BGe2Mn6 [No. 189] was studied in r2SCAN, where its formation energy relative to the convex hull equals 21 meV atom⁻¹, its E_coh equals 3.92 eV atom⁻¹, its electronic DOS g(EF) equals 0.47 per eV per atom, its unenhanced Sommerfeld coefficient γ equals 10.08 mJ/(mol K²) and its crystal density equals 7.01 g/cm^3. Within r2SCAN, PVZr [No. 129] is found to have a formation energy relative to the convex hull of 12 meV atom⁻¹, an E_coh of 5.79 eV atom⁻¹, an electronic DOS g(EF) of 0.60 per eV per atom, an unenhanced Sommerfeld coefficient γ of 4.23 mJ/(mol K²) and a crystal density of 6.24 g/cm^3. Within r2SCAN+rVV10, BeCrRbTe3 [No. 63] is found to have a formation energy relative to the convex hull of 14 meV atom⁻¹, an E_coh of 3.33 eV atom⁻¹, an electronic DOS g(EF) of 0.14 per eV per atom, an unenhanced Sommerfeld coefficient γ of 1.98 mJ/(mol K²), a crystal density of 5.11 g/cm^3 and a formation energy with SOC of -0.665 eV atom⁻¹. CaLa7O24Sc8 [No. 6] was studied in r2SCAN, where its formation energy relative to the convex hull equals 27 meV atom⁻¹, its E_coh equals 6.98 eV atom⁻¹, its electronic DOS g(EF) equals 0.44 per eV per atom, its unenhanced Sommerfeld coefficient γ equals 41.2 mJ/(mol K²) and its crystal density equals 5.50 g/cm^3. Within r2SCAN, FePd3 [No. 44] is found to have a formation energy relative to the convex hull of 57 meV atom⁻¹, an E_coh of 4.34 eV atom⁻¹, an electronic DOS g(EF) of 0.51 per eV per atom, an unenhanced Sommerfeld coefficient γ of 4.80 mJ/(mol K²) and a crystal density of 10.75 g/cm^3. Measurements on FePd3 (Pm-3m) find a Sommerfeld coefficient of 32.68 mJ/(mol K²) (atomically ordered alloy). Within r2SCAN, CaLaPdZn [No. 216] is found to have a formation energy relative to the convex hull of 59 meV atom⁻¹, an E_coh of 3.40 eV atom⁻¹, an electronic DOS g(EF) of 0.70 per eV per atom, an unenhanced Sommerfeld coefficient γ of 6.60 mJ/(mol K²) and a crystal density of 6.03 g/cm^3. Nb3Fe8In [P3m1] was studied in r2SCAN, where its formation energy relative to the convex hull equals 25 meV atom⁻¹, its E_coh equals 4.93 eV atom⁻¹, its electronic DOS g(EF) equals 0.80 per eV per atom, its unenhanced Sommerfeld coefficient γ equals 22.6 mJ/(mol K²) and its crystal density equals 8.41 g/cm^3. NScZnZr2 [No. 123] was studied in r2SCAN, where its formation energy relative to the convex hull equals 63 meV atom⁻¹, its E_coh equals 5.32 eV atom⁻¹, its electronic DOS g(EF) equals 0.44 per eV per atom, its unenhanced Sommerfeld coefficient γ equals 5.15 mJ/(mol K²) and its crystal density equals 5.94 g/cm^3. Within r2SCAN+rVV10, AsGe2La6Te3 [No. 12] is found to have a formation energy relative to the convex hull of 0.0 meV atom⁻¹, an E_coh of 5.32 eV atom⁻¹, an electronic DOS g(EF) of 0.23 per eV per atom, an unenhanced Sommerfeld coefficient γ of 6.6 mJ/(mol K²), a crystal density of 6.18 g/cm^3 and a formation energy with SOC of -1.645 eV atom⁻¹. Ir2TaV [No. 123] was studied in r2SCAN, where its formation energy relative to the convex hull equals 17 meV atom⁻¹, its E_coh equals 7.36 eV atom⁻¹, its electronic DOS g(EF) equals 0.59 per eV per atom, its unenhanced Sommerfeld coefficient γ equals 5.56 mJ/(mol K²), its crystal density equals 17.14 g/cm^3 and its formation energy with SOC equals -0.644 eV atom⁻¹. Within r2SCAN, AsCa2Ni4P3 [No. 115] is found to have a formation energy relative to the convex hull of 70 meV atom⁻¹, an E_coh of 4.40 eV atom⁻¹, an electronic DOS g(EF) of 0.56 per eV per atom, an unenhanced Sommerfeld coefficient γ of 13.2 mJ/(mol K²) and a crystal density of 5.43 g/cm^3. Mn4S2Se3 [No. 12] was studied in r2SCAN, where its formation energy relative to the convex hull equals 54 meV atom⁻¹, its E_coh equals 3.81 eV atom⁻¹, its electronic DOS g(EF) equals 0.32 per eV per atom, its unenhanced Sommerfeld coefficient γ equals 6.75 mJ/(mol K²) and its crystal density equals 4.86 g/cm^3. YZrCu2 [P4/mmm] was studied in r2SCAN, where its formation energy relative to the convex hull equals 53 meV atom⁻¹, its E_coh equals 4.55 eV atom⁻¹, its electronic DOS g(EF) equals 0.72 per eV per atom, its unenhanced Sommerfeld coefficient γ equals 6.80 mJ/(mol K²) and its crystal density equals 6.71 g/cm^3. Within r2SCAN, CaPdZn2 [No. 62] is found to have a formation energy relative to the convex hull of 10 meV atom⁻¹, an E_coh of 2.81 eV atom⁻¹, an electronic DOS g(EF) of 0.46 per eV per atom, an unenhanced Sommerfeld coefficient γ of 4.28 mJ/(mol K²) and a crystal density of 6.05 g/cm^3. CrMnAl24 [C2/m] was studied in r2SCAN, where its formation energy relative to the convex hull equals 11 meV atom⁻¹, its E_coh equals 3.63 eV atom⁻¹, its electronic DOS g(EF) equals 0.25 per eV per atom, its unenhanced Sommerfeld coefficient γ equals 15.1 mJ/(mol K²) and its crystal density equals 3.02 g/cm^3. Within r2SCAN, L12 Al3Lu [No. 221] is found to have a formation energy relative to the convex hull of 0.0 meV atom⁻¹, an E_coh of 4.23 eV atom⁻¹, an electronic DOS g(EF) of 0.28 per eV per atom, an unenhanced Sommerfeld coefficient γ of 2.60 mJ/(mol K²) and a crystal density of 5.91 g/cm^3. In experiments on Al3Lu (Pm-3m), the Sommerfeld coefficient is 4 mJ/(mol K²) (at low temperatures, by relaxation calorimetry, on a single crystal). Within r2SCAN, Au2Si2Ti5 [No. 64] is found to have a formation energy relative to the convex hull of 87 meV atom⁻¹, an E_coh of 4.98 eV atom⁻¹, an electronic DOS g(EF) of 0.78 per eV per atom, an unenhanced Sommerfeld coefficient γ of 16.56 mJ/(mol K²), a crystal density of 7.74 g/cm^3 and a formation energy with SOC of -0.603 eV atom⁻¹. Ca2Rh3IrSb4 [P-4m2] was studied in r2SCAN, where its formation energy relative to the convex hull equals 66 meV atom⁻¹, its E_coh equals 4.46 eV atom⁻¹, its electronic DOS g(EF) equals 0.54 per eV per atom, its unenhanced Sommerfeld coefficient γ equals 12.7 mJ/(mol K²), its crystal density equals 8.37 g/cm^3 and its formation energy with SOC equals -0.673 eV atom⁻¹. Within r2SCAN, Cu7Pd5 [No. 12] is found to have a formation energy relative to the convex hull of 20 meV atom⁻¹, an E_coh of 4.08 eV atom⁻¹, an electronic DOS g(EF) of 0.35 per eV per atom, an unenhanced Sommerfeld coefficient γ of 9.7 mJ/(mol K²) and a crystal density of 10.4 g/cm^3. Within r2SCAN+rVV10, vulcanite CuTe [No. 59] is found to have a formation energy relative to the convex hull of 0.0 meV atom⁻¹, an E_coh of 3.39 eV atom⁻¹, an electronic DOS g(EF) of 0.35 per eV per atom, an unenhanced Sommerfeld coefficient γ of 1.68 mJ/(mol K²), a crystal density of 6.99 g/cm^3 and a formation energy with SOC of -0.065 eV atom⁻¹. In the lab, it shows a cohesive energy of 578 kJ/mol (heats of formation), a density of 7.09 g/cm³ (orthorhombic, 298 K) and a formation enthalpy of -23.6 kJ/mol (powder, 298 K, emf). N5Ta4 [No. 87] was studied in r2SCAN, where its formation energy relative to the convex hull equals 52 meV atom⁻¹, its E_coh equals 7.47 eV atom⁻¹, its electronic DOS g(EF) equals 0.16 per eV per atom, its unenhanced Sommerfeld coefficient γ equals 3.42 mJ/(mol K²), its crystal density equals 13.12 g/cm^3 and its formation energy with SOC equals -1.260 eV atom⁻¹. AlCu2Y [No. 166] was studied in r2SCAN, where its formation energy relative to the convex hull equals 34 meV atom⁻¹, its E_coh equals 4.25 eV atom⁻¹, its electronic DOS g(EF) equals 0.35 per eV per atom, its unenhanced Sommerfeld coefficient γ equals 3.28 mJ/(mol K²) and its crystal density equals 5.78 g/cm^3. YU2N2S3 [I4/mmm] was studied in r2SCAN, where its formation energy relative to the convex hull equals 0.0 meV atom⁻¹, its E_coh equals 6.18 eV atom⁻¹, its electronic DOS g(EF) equals 0.37 per eV per atom, its unenhanced Sommerfeld coefficient γ equals 7.04 mJ/(mol K²), its crystal density equals 7.47 g/cm^3 and its formation energy with SOC equals -2.025 eV atom⁻¹. Fe4Sn4Zr3 [No. 62] was studied in r2SCAN, where its formation energy relative to the convex hull equals 61 meV atom⁻¹, its E_coh equals 4.71 eV atom⁻¹, its electronic DOS g(EF) equals 0.46 per eV per atom, its unenhanced Sommerfeld coefficient γ equals 12.1 mJ/(mol K²), its crystal density equals 8.11 g/cm^3 and its formation energy with SOC equals -0.275 eV atom⁻¹. AlBa4Bi4 [No. 137] was studied in r2SCAN+rVV10, where its formation energy relative to the convex hull equals 43 meV atom⁻¹, its E_coh equals 3.51 eV atom⁻¹, its electronic DOS g(EF) equals 0.60 per eV per atom, its unenhanced Sommerfeld coefficient γ equals 12.60 mJ/(mol K²), its crystal density equals 6.30 g/cm^3 and its formation energy with SOC equals -0.987 eV atom⁻¹. BSc4Se3 [No. 65] was studied in r2SCAN, where its formation energy relative to the convex hull equals 32 meV atom⁻¹, its E_coh equals 5.30 eV atom⁻¹, its electronic DOS g(EF) equals 0.28 per eV per atom, its unenhanced Sommerfeld coefficient γ equals 5.20 mJ/(mol K²) and its crystal density equals 4.63 g/cm^3. Within r2SCAN, AsO2Pu2 [No. 164] is found to have a formation energy relative to the convex hull of 5 meV atom⁻¹, an E_coh of 5.72 eV atom⁻¹, an electronic DOS g(EF) of 0.84 per eV per atom, an unenhanced Sommerfeld coefficient γ of 9.95 mJ/(mol K²), a crystal density of 10.9 g/cm^3 and a formation energy with SOC of -2.715 eV atom⁻¹. Within r2SCAN+rVV10, Se2TeY3 [No. 164] is found to have a formation energy relative to the convex hull of 45 meV atom⁻¹, an E_coh of 5.36 eV atom⁻¹, an electronic DOS g(EF) of 0.51 per eV per atom, an unenhanced Sommerfeld coefficient γ of 7.26 mJ/(mol K²), a crystal density of 6.03 g/cm^3 and a formation energy with SOC of -1.865 eV atom⁻¹. Within r2SCAN, B2Ca3GaNi6 [No. 166] is found to have a formation energy relative to the convex hull of 0.0 meV atom⁻¹, an E_coh of 4.50 eV atom⁻¹, an electronic DOS g(EF) of 0.50 per eV per atom, an unenhanced Sommerfeld coefficient γ of 14.0 mJ/(mol K²) and a crystal density of 5.72 g/cm^3. B2PtRh3 [No. 6] was studied in r2SCAN, where its formation energy relative to the convex hull equals 18 meV atom⁻¹, its E_coh equals 6.06 eV atom⁻¹, its electronic DOS g(EF) equals 0.61 per eV per atom, its unenhanced Sommerfeld coefficient γ equals 8.58 mJ/(mol K²), its crystal density equals 11.96 g/cm^3 and its formation energy with SOC equals -0.318 eV atom⁻¹. Within r2SCAN, A15 Fe [No. 223] is found to have a formation energy relative to the convex hull of 81 meV atom⁻¹, an E_coh of 4.58 eV atom⁻¹, an electronic DOS g(EF) of 0.85 per eV per atom, an unenhanced Sommerfeld coefficient γ of 2.00 mJ/(mol K²) and a crystal density of 7.72 g/cm^3. In the lab, Fe (Im-3m) shows a Sommerfeld coefficient of 5.02 mJ/(mol K²) (low-temperature linear term, rough value). In the lab, Fe (bcc, Im-3m) shows a cohesive energy of 418 kJ/mol. In the lab, Fe (cubic) shows a density of 7.87 g/cm³. Within r2SCAN, AmCu2La3O8 [No. 99] is found to have a formation energy relative to the convex hull of 12 meV atom⁻¹, an E_coh of 5.99 eV atom⁻¹, an electronic DOS g(EF) of 0.30 per eV per atom, an unenhanced Sommerfeld coefficient γ of 9.8 mJ/(mol K²), a crystal density of 7.78 g/cm^3 and a formation energy with SOC of -2.828 eV atom⁻¹.